Simulation summary

(001) cubic GaPtBa surface (space group No. 198), 6.8 Å thin film by hybrid DFT (HSE06) → theoretical band gap 0.0 eV
ZrAgGaAl (space group Pmmm) by DFT (r2SCAN) → shear modulus 60.7 GPa, Young's modulus 155 GPa, Poisson ratio 0.27, density 7.00 g/cm³, hydrostatic bulk modulus 113 GPa, universal anisotropy index 0.27
monoclinic Ni2BaS4 (space group No. 11) by DFT (r2SCAN) → mean phonon frequency (Ba) 82 cm-1, mean phonon frequency (Ni) 211 cm-1, mean phonon frequency (S) 271 cm-1
AgSbO3 (space group Pn-3) by DFT (r2SCAN) → volume 14 Å³ per atom [experimental value: AgSbO3 (Fd-3m): volume 13.44 Å³/atom (298 K, diffraction)]
ZrSi2(010) (Cmcm) on a RbGeI3(100) (Pm-3m) substrate by r2SCAN+rVV10 (remark: this method failed a lab check: work of separation) → work of separation 1.55 J/m²
monoclinic NaCaBe2B2O6F (space group No. 9) by DFT (r2SCAN) (remark: signs depend on the cell's orientation) → piezoelectric strain coefficient (d31) 0.9 pC/N, piezoelectric strain coefficient (d32) -0.9 pC/N, piezoelectric strain coefficient (d33) 0.2 pC/N, piezoelectric strain coefficient (d35) 6.8 pC/N
tetragonal AgLaCa2F8 (space group No. 139) by hybrid DFT (HSE06) → volume 15 Å³ per atom
orthorhombic SnAg2SrS4 (space group No. 23) by DFT (r2SCAN) → energy above hull 0.0 meV/atom, cohesive energy 3.70 eV/atom, density 4.75 g/cm³, formation energy with spin-orbit coupling -0.872 eV/atom
monoclinic AuRb6I2Br3 (space group No. 12) by r2SCAN+rVV10 shifted to the HSE06 gap → onset of direct absorption at 1 per μm 4.03 eV, theoretical onset above band gap 0.05 eV, onset of direct absorption at 10 per μm 4.03 eV, direct absorption at 589 nm 0.00 per μm, efficiency of an ideal solar cell 0.5 μm thick by direct absorption 0.0 %
orthorhombic CdSrNa2As2 (space group No. 26) by r2SCAN+rVV10 shifted to the HSE06 gap → refractive index at long wavelengths 3.07, electronic permittivity 9.45, refractive index at 589 nm 3.57, birefringence at long wavelengths 0.081, birefringence at 589 nm 0.225, onset of direct absorption at 1 per μm 0.84 eV
tetragonal Ga5AgSe4S4 (space group No. 111) by DFT (r2SCAN) → electrons per atom (filled shells, Ag 4d) 9.8, band centre from the valence band top (filled shells, Ag 4d) -3.40 eV, electrons per atom (filled shells, Ga 4s) 1.0, band centre from the valence band top (filled shells, Ga 4s) -8.22 eV, electrons per atom (filled shells, Ga 4p) 1.7, electrons per atom (filled shells, Se 4p) 4.5
monoclinic Ag3BaSi2 (space group No. 12) by DFT (r2SCAN) → volume 22 Å³ per atom
rhombohedral thallium antimony ditelluride (space group No. 160) by PBE0 → theoretical band gap 1.2 eV
triclinic scandium zirconate (space group No. 2) by DFT (r2SCAN) → rms displacement along one axis at 298 K (Sc) 0.071 Å, rms displacement along one axis at 298 K (Zr) 0.063 Å, rms displacement along one axis at 298 K (O) 0.080 Å
La6BiP2Se3 (space group C2/m) by r2SCAN+rVV10 → resistivity times mean free path along worst axis 40.1 ×10⁻¹⁶ Ω m²
monoclinic Al2Ga5 (space group No. 15) by DFT (r2SCAN) → shear modulus 11.5 GPa, Young's modulus 32.5 GPa, Poisson ratio 0.41, density 5.34 g/cm³, hydrostatic bulk modulus 61.4 GPa, universal anisotropy index 14
orthorhombic Cr2Bi6O15 (space group No. 37) by DFT (r2SCAN) (remark: without LO-TO splitting) → top optical phonon 968 cm⁻¹
monoclinic Pt3TaSe8 (space group No. 12) by mBEEF → theoretical band gap 0.0 eV
tetragonal Al3AgAs2Te2 (space group No. 115) by PBEsol, with the gap widened to HSE06's → electronic permittivity with the gap widened to HSE06's 8.0, static permittivity with the gap widened to HSE06's 9.9
(100) orthorhombic HfGeSi2O8 surface (space group No. 35), 9.2 Å thin film by DFT (r2SCAN) → theoretical band gap 1.7 eV
monoclinic Al3ZrHf (space group No. 5), 4/4 superlattice by AM05 → density of states within about 0.4 eV of the Fermi level 0.547 states/eV per atom
orthorhombic Co11TiY (space group No. 44) by DFT (r2SCAN) → mean Bader charge (Y) 1.68 e, mean Bader charge (Ti) 1.35 e, mean Bader charge (Co) -0.28 e
(010) orthorhombic Pb2MgSSe2 surface (space group No. 44), 11.8 Å thin film by rSCAN → theoretical band gap 1.2 eV
orthorhombic RhEu3 (space group No. 62) by DFT (r2SCAN) → electrons per atom (filled shells, Eu 5d) 1.5, band centre from the Fermi level (filled shells, Eu 5d) -1.50 eV, electrons per atom (filled shells, Eu 4f) 6.8, band centre from the Fermi level (filled shells, Eu 4f) -0.41 eV, electrons per atom (filled shells, Rh 4d) 8.4, band centre from the Fermi level (filled shells, Rh 4d) -2.09 eV